DFT results

Calculations on YZrB4 (space group Pmmm) with PET-OMAD-S (machine-learned potential) yield an average linear CTE at 300 K of 6.406 ×10⁻⁶ K⁻¹, a Grüneisen coefficient at a temperature of 300 K of 1.425, a C_p at 300 K of 102.66 J/(mol K) and an entropy at 298.15 K of 80.82 J/(mol K). Calculations on gamma-MoC (space group P-6m2) (at 5 GPa) with PBEsol yield a lowest optical phonon frequency at Γ (imaginary shown as negative) of 563.3 cm-1, an average linear CTE at 300 K of 3.472 ×10⁻⁶ K⁻¹, an α_⊥c(300 K) of 3.610 ×10⁻⁶ K⁻¹, a linear thermal expansivity along c at 300 K of 3.195 ×10⁻⁶ K⁻¹, a Grüneisen coefficient at a temperature of 300 K of 1.443 and a C_p at 300 K of 34.34 J/(mol K). Measurements on MoC (phase not stated) at ambient pressure find a linear thermal expansion coefficient of 5.95 10⁻⁶/K (273 to 1073 K), a linear thermal expansion coefficient of 5.67 10⁻⁶/K (298 to 1273 K) and a heat capacity of 30.9 J/(mol K) (298.15 K). With PBEsol, we obtain for NaYSe₂ (space group R3̄m) a lowest optical phonon frequency at Γ (imaginary shown as negative) of 122.0 cm-1, an average linear CTE at 300 K of 18.48 ×10⁻⁶ K⁻¹, an α_⊥c(300 K) of 13.69 ×10⁻⁶ K⁻¹, a linear thermal expansivity along c at 300 K of 28.07 ×10⁻⁶ K⁻¹, a Grüneisen coefficient at a temperature of 300 K of 1.405 and a C_p at 300 K of 98.24 J/(mol K). With PET-OMAD-S (machine-learned potential), we obtain for B1 TiC an average linear CTE at 300 K of 4.198 ×10⁻⁶ K⁻¹, a Grüneisen coefficient at a temperature of 300 K of 1.193, a C_p at 300 K of 34.98 J/(mol K) and an entropy at 298.15 K of 25.92 J/(mol K). In the lab, it shows a linear thermal expansion coefficient of 7.6 10⁻⁶/K (298 to 1123 K), a heat capacity of 33.81 J/(mol K) (298 K) and a standard entropy of 24.2 J/(mol K) (298 K). With PBEsol, we obtain for CsK₂La₃S₆ (space group C2/m) an average linear CTE at 300 K of 15.22 ×10⁻⁶ K⁻¹, a Grüneisen coefficient at a temperature of 300 K of 1.365, a C_p at 300 K of 290.9 J/(mol K) and an entropy at 298.15 K of 446.8 J/(mol K). Calculations on PbCdSe₂ (space group R3̄m) with PET-OMAD-S (machine-learned potential) yield a lowest optical phonon frequency at Γ (imaginary shown as negative) of 62.76 cm-1, an average linear CTE at 300 K of 21.07 ×10⁻⁶ K⁻¹, a Grüneisen coefficient at a temperature of 300 K of 2.262, a C_p at 300 K of 102.20 J/(mol K) and an entropy at 298.15 K of 192.44 J/(mol K). With PET-OMAD-S (machine-learned potential), we obtain for GeC₇ (space group P4̄3m) an average linear CTE at 300 K of 2.528 ×10⁻⁶ K⁻¹, a Grüneisen coefficient at a temperature of 300 K of 1.013, a C_p at 300 K of 82.64 J/(mol K) and an entropy at 298.15 K of 45.304 J/(mol K). With PET-OMAD-S (machine-learned potential), we obtain for L12 AgPt₃ a lowest optical phonon frequency at Γ (imaginary shown as negative) of 122.8 cm-1, an average linear CTE at 300 K of 9.169 ×10⁻⁶ K⁻¹, a Grüneisen coefficient at a temperature of 300 K of 2.300, a C_p at 300 K of 98.16 J/(mol K) and an entropy at 298.15 K of 155.20 J/(mol K). With PBEsol, we obtain for NbW (space group Pm3̄m) an average linear CTE at 300 K of 5.345 ×10⁻⁶ K⁻¹, a Grüneisen coefficient at a temperature of 300 K of 1.678, a C_p at 300 K of 48.02 J/(mol K) and an entropy at 298.15 K of 63.02 J/(mol K). Calculations on rock-salt NaCl (space group Fm3̄m) (under 2 GPa) with PBEsol yield an average linear CTE at 300 K of 26.85 ×10⁻⁶ K⁻¹, a Grüneisen coefficient at a temperature of 300 K of 1.502, a C_p at 300 K of 48.98 J/(mol K) and an entropy at 298.15 K of 66.68 J/(mol K). In the lab, NaCl (Fm-3m) at ambient pressure shows a linear thermal expansion coefficient of 39.5 10⁻⁶/K (283 K), a Grüneisen parameter of 1.63 (derived from expansion, compressibility and heat capacity), a heat capacity of 50.8 J/(mol K) (293 K) and a standard entropy of 72.13 J/(mol K) (298.15 K). With a learned potential, harmonic, at constant volume, on a structure that the potential relaxed and DFT didn't, we obtain for Li₄PdPt₃H₄ (space group P4/mmm) (element: H) a harmonic heat capacity at 298 K by a learned potential of 196 J/(mol K). With PET-OMat, by thermodynamic integration, we obtain for G-phase Hf₆Co₁₆Si₇ a melting temperature T_m calculated with a foundation potential of 1873 K, a latent heat of fusion (universal MLIP) of 960 kJ/mol and a solid-to-liquid volume change predicted by a foundation-model potential of 7.1 %. With PET-OMAD-S (machine-learned potential), we obtain for Ta (space group Im3̄m) an average linear CTE at 300 K of 7.892 ×10⁻⁶ K⁻¹, a Grüneisen coefficient at a temperature of 300 K of 1.835, a C_p at 300 K of 24.65 J/(mol K) and an entropy at 298.15 K of 43.32 J/(mol K). In the lab, it shows a linear thermal expansion coefficient of 6.5 10⁻⁶/K (300 K, experiment column), a Grüneisen parameter of 1.69, a heat capacity of 25.7 J/(mol K) (bcc, 298 K) and a standard entropy of 9.9 cal/(mol K) (bcc). With self-consistent phonons (a learned potential corrected by r²SCAN+rVV10, on DFT's structure as the potential relaxed it when warm), we obtain for CaAl2Si2-type BaCd₂As₂ (temperature: 600) a lowest static phonon frequency in the supercell at 600 K (SCPH, r2SCAN-corrected potential) of 20 cm-1, a static frequency of the softest cell-doubling mode at 600 K (SCPH, r2SCAN-corrected potential) of 33 cm-1, a static-limit frequency of the softest q = 0 optical phonon at 600 K from SCPH with a machine-learned force field corrected to r²SCAN of 56 cm-1, an anharmonicity measure σ at 600 K from SCPH with an r2SCAN+rVV10-corrected potential of 0.35, a vibrational free energy at 600 K from SCPH with an r2SCAN-corrected potential of -215.1 meV atom⁻¹ and a SCPH phonon entropy S_ph(600 K) from an ML potential with an r²SCAN correction of 299.0 J/(mol K). Calculations on PdH (space group Fm-3m) with a learned potential, harmonic, on a structure that the potential relaxed and DFT didn't yield an ω_upper/ω_lower of the lowest phonon gap (MLIP, 1 if none) of 1, a vibrational zero-point energy calculated with a machine learning force field of 44.8 meV atom⁻¹ and a vibrational entropy at 298 K from a machine-learning potential of 55.4 J/(mol K). With PBEsol, we obtain for α-CsCl (space group Pm3̄m) a mean electronic dielectric constant ε_∞ of 2.974, an average linear CTE at 300 K of 49.37 ×10⁻⁶ K⁻¹, a Grüneisen coefficient at a temperature of 300 K of 2.289, a C_p at 300 K of 54.16 J/(mol K), an entropy at 298.15 K of 101.98 J/(mol K) and a directionally averaged long-wavelength refractive index of 1.724. When CsCl (Pm-3m) is measured, the electronic permittivity is 2.62 (square of refractive index), the linear thermal expansion coefficient is 49.5 10⁻⁶/K (B2, 303 to 348 K), the Grüneisen parameter is 1.98 (298.15 K, thermodynamic), the heat capacity is 52.5 J/(mol K) (bcc, 298 K), the standard entropy is 101 J/(mol K) (298.15 K, evaluated compilation) and the refractive index is 1.64 (cubic, single crystal, at 589 nm, 298 K).